crystal	space group	functional	r2SCAN band gap before spin-orbit correction [eV]	observed
Sc₂H₂BrCl₃	P3m1	r2SCAN	3.16	-
Fe₂MoP₁₂	Pbcn	r2SCAN	0.11	-
PbN₃Br	Pnma	r2SCAN	2.99	-
TiAg₃LiSe₄	P4̄3m	r2SCAN	1.45	-
Ag2CO3	P31c	r2SCAN	1.16	Ag2CO3 (monoclinic, P21/m): band gap 2.5 eV
CaSbF₅	P2₁/c	r2SCAN	4.90	-
Rb₂H₂Cl₃F	Fmm2	r2SCAN	5.50	-
BaCdB2O5	C2	r2SCAN	3.38	-
Mg₃CaGeN₄	I4₁/a	r2SCAN	2.78	-
Ga3O3N	Pm	r2SCAN	1.59	-
Cs3Rb2CuSb2	R-3m	r2SCAN	1.24	-
As₄Se₂S₃	C2/c	r2SCAN	0.90	-
C6N4S2Cl2	P21/c	r2SCAN	1.15	-
CeAgTlBr₆	P3̄1c	r2SCAN	0.49	-
Mg₃B₇O₁₃Cl	F4̄3c	r2SCAN	6.91	-
AlYSe₃	Cm	r2SCAN	1.60	-
trirutile magnesium tantalate	-	r2SCAN	3.40	optical gap 4.28 eV (at an unstated temperature, from the absorption edge in transmission, on a single crystal)
LaSc(AsO4)2	P-3m1	r2SCAN	4.37	-
SnK₆Br₈	R3̄	r2SCAN	3.78	-
AlYbLiF₆	P3̄1c	r2SCAN	0.25	-
KB₄O₆F	Cc	r2SCAN	6.76	-
Na2MgCl4	Pbam	r2SCAN	5.80	-
C₆H₆FeN₃O₂S	P1̄	r2SCAN	1.67	-
Mg₂CaP₂	P3̄m1	r2SCAN	1.76	-
MgK₂CsBr₅	Immm	r2SCAN	4.64	-
Ga₃ZnON₃	P1	r2SCAN	0.57	-